Calculated properties

crystal; symmetry; case; theory; remark; calculated band gap [eV]; lab value
rhombohedral Gd₂Mg₈Bi₇; R-3m; -; r2SCAN+rVV10; -; 0.0; -
Cs2TlAlF6; Fm-3m; -; HSE06 hybrid DFT; -; 6.8; -
rhombohedral HfSiC₂; R3m; -1.2% isotropic strain within the (0001) plane; HSE06 hybrid DFT; -; 2.0; -
epsilon-iron oxyhydroxide; -; -; r2SCAN+rVV10; -; 1.2; -
tetragonal Li₃Zn₂PN₄; I-42m; -; HSE06 hybrid DFT; -; 4.0; -
zinc-blende CdS; F-43m; at 8 GPa; GW (G0W0 from PBE); -; 2.2; CdS (β, zincblende, F-43m) at ambient pressure: band gap 2.5 eV
orthorhombic Sc₂TiO₅; Cmcm; -; HSE06 hybrid DFT; -; 4.9; -
Cs2SnO3; Cmcm; -; DD-r2SCANH with spin-orbit coupling; -; 5.7; -
PtCu2Al; Fm-3m; -; r2SCAN+rVV10; -; 0.0; -
rhombohedral BaSrNH; R3m; -; DD-r2SCANH with spin-orbit coupling; -; 2.8; -
orthorhombic GeSi₃; Fmm2; uniaxial strain ∥ [100]: +2%; GFN1-xTB (tight binding); doubtful: the gap is so narrow that the bands may be crossed or inverted; 0.1; -
half-Heusler HfPtGe; -; -1% isotropic strain within the (110) plane; HSE06@PBE; -; 1.3; -
Ti₂AlN MAX phase; -; -1.2% isotropic strain within the (0001) plane; GGA-PBE; -; 0.0; unstrained Ti2AlN (MAX phase, P63/mmc): band gap 0 eV (a metal, no gap)
rhombohedral potassium azide; R-3m; -; HSE06@PBE; -; 5.4; -
tetragonal LuAgTe₂; P-42₁m; -; HSE06 hybrid DFT; -; 1.4; -
rhombohedral Al₂PSb; R3m; (0001) biaxial strain, ε∥ = +2%, ε⊥ = 0; HSE06@PBE; -; 0.9; -
cubic SmTm; Fd-3m; -; r2SCAN meta-GGA; 4f levels left out; 0.0; -
rock salt cesium fluoride; -; -; GW (G0W0 from PBE); -; 8.3; band gap 9.9 eV (rocksalt)
L10 PtCd; -; -; GGA-PBE; -; 0.0; -
tetragonal Li₂Cd₃SiAs₄; I-42m; -; HSE06 hybrid DFT; -; 1.1; -
α-lithium amide; -; -; HSE06 hybrid DFT; -; 5.0; -
trigonal CuZnAl; P-3m1; -; r2SCAN meta-GGA; -; 0.0; -
tetragonal K₂AuH₂; I4/mmm; -; r2SCAN+rVV10; -; 0.0; -
wurtzite AlN; P63mc; +1% biaxial strain in the (0001) plane, other dimensions held; GGA-PBEsol; -; 3.9; unstrained AlN (P63mc): band gap 6.28 eV
TlCuHfSe3; Cmcm; -; HSE06 hybrid DFT; -; 1.3; -
tetragonal ditungsten nitride; I4₁/amd; -; WC; -; 0.0; -
delta-TiH2; Fm-3m; at 3 GPa; SCAN; -; 0.0; TiH2 (Fm-3m) at ambient pressure: band gap 0 eV (metallic, no gap)
cubic Na₃LaO₃; Pm-3m; start: r²SCAN; GW (G0W0 from r2SCAN); -; 2.7; -
tetragonal NaMgAs; P4/nmm; -; HSE06 hybrid DFT; -; 1.8; -
tetragonal thorium oxysulfide; P4/nmm; -; r2SCAN+rVV10; -; 1.5; optical gap 2.22 eV (at an unstated temperature, by optical absorption, on a single crystal)
CsThS2; R-3m; -; GGA-PBEsol; -; 0.0; -
hexagonal YCo₂; P6/mmm; -; r2SCAN meta-GGA; -; 0.0; YCo2 (Fd-3m): band gap 0 eV (a metal, no gap)